Simulation summary

Within PET-OMat-S (machine-learned potential), rhombohedral LaAlO3 (space group R-3c) (-1.2% uniaxial strain along [1-100]) (remark: doubtful: the cells may differ in a second way, such as a distortion that only some of them made, so their differences needn't come from the stated change) is found to have a lattice thermal conductivity κ_⊥ (normal to c) at 300 K of 7.577 W/m-K and a c-axis component of the lattice thermal conductivity tensor at 300 K of 7.670 W/m-K. Experiment gives unstrained LaAlO3 (R-3c) a thermal conductivity of 11.5 W/(m K) (295 K, dc heated bar).